First-principles data

r2SCAN predicts that Ga2Al3 [R-3m] has a ρλ along the worst axis of 5.78 ×10⁻¹⁶ Ω m².
r2SCAN predicts that CdCa2C3N6 [#12] has an average distance from Cd to its 6 nearest neighbors of 2.402 Å and an average distance from Ca to its 6 nearest neighbors of 2.452 Å.
LDA gives AlRh2Nb [#225] an E_f of -0.63 eV/atom.
r²SCAN + SOC predicts that valence-band holes in AuLuGe [#186] (remark: The undoped crystal's own electrons and holes change the coefficient by 10 μV/K or more up to 10²⁰ per cm³ at 300 K, up to 10²⁰ at 600 K and up to 10²⁰ at 900 K, and the second set's often at heavier doping and lower temperature too. Those values, of which some even have their sign reversed, hang on the overlap, and on giving electrons and holes the same relaxation time. r2SCAN can close a real gap) has a 900 K Seebeck coefficient when doped to 1e+18 carriers per cubic centimeter of -41 uV/K, a 900 K Seebeck coefficient when doped to 1e+19 carriers per cubic centimeter of -40 uV/K, a 900 K Seebeck coefficient when doped to 1e+20 carriers per cubic centimeter of -26 uV/K and a 900 K Seebeck coefficient when doped to 1e+21 carriers per cubic centimeter of 48 uV/K.
r²SCAN+rVV10 gives SrHCl [P4/nmm] a shear elastic modulus of 28 GPa and a modulus of elasticity in tension of 69 GPa.
r²SCAN+rVV10 with HSE06 band edges predicts that a Mg2Sn(111) (Fm-3m)/K2MgH4(001) (I4/mmm) heterostructure has a valence band offset (Mg2Sn relative to K2MgH4) of 3.38 eV and a conduction band offset (Mg2Sn relative to K2MgH4) of -1.18 eV.
r²SCAN+rVV10 with HSE06 band edges gives an Al(111) (Fm-3m)/Ag3PS4(010) (Pmn2_1) Schottky contact (remark: this method failed a lab check: a barrier's change between two metals on one substrate) an electron Schottky barrier of 0.968 eV and a hole Schottky barrier of 1.33 eV.
Measurements on unstrained WSe2 (layered bulk crystal, P63/mmc) find a band gap of 1.32 eV (scanning tunnelling spectroscopy). HSE06+D3 gives 2H-WSe2 [#194] (+3% shear strain between [11-20] and [0001]) a computed band gap of 1.52 eV.
OFR2 predicts that V2MgO6(001) surface [#15] (8.1 Å film) has a surface ionization potential of 8.04 eV.
r2SCAN gives Ga2Mo5Ti [#115] a shear elastic modulus of 110 GPa, a modulus of elasticity in tension of 283 GPa, a Poisson's ratio σ of 0.29, a ρ of 9.14 g/cm^3, a B of 222 GPa and an AU of 0.22.
r²SCAN+U+rVV10 predicts that MnAl2I2Br6 [C2/m] has a net magnetic moment μ of 0.00 μB per atom.
r2SCAN gives a neutral Ir vacancy in MoIr3 [P63/mmc] (Ir-rich) a defect formation energy without geometry optimisation of 2.68 eV and a net magnetic moment change Δμ of 0.0 μB.
HSE06 + SOC predicts that electron carriers in Ta2Zn2O7 [#12] has a 300 K Seebeck coefficient when doped to 1e+18 carriers per cubic centimeter of -540 uV/K, a 300 K Seebeck coefficient when doped to 1e+19 carriers per cubic centimeter of -343 uV/K, a 300 K Seebeck coefficient when doped to 1e+20 carriers per cubic centimeter of -160 uV/K and a 300 K Seebeck coefficient when doped to 1e+21 carriers per cubic centimeter of -45 uV/K.
r2SCAN predicts that Pd6VHf [#123] has a size of the spin moment per vanadium atom with spin-orbit interaction included of 1.83 μB and a total spin mag. moment incl. SO coupling of 1.68 μB per formula unit.
r2SCAN gives CuAs3O8 [#12] a me* of 0.75 m_0.
r2SCAN predicts that Sn2CuMgSr [#119] has an EFG Vzz (Sr) of 1.60 ×10²¹ V/m², an EFG asymmetry parameter η at the Sr site of 0.00, an absolute value of eQV_zz/h at the strontium nucleus of 11.8 MHz, a highest Sr NQR frequency of 1.97 MHz, an EFG Vzz (Mg) of -0.78 ×10²¹ V/m² and an EFG asymmetry parameter η at the Mg site of 0.00.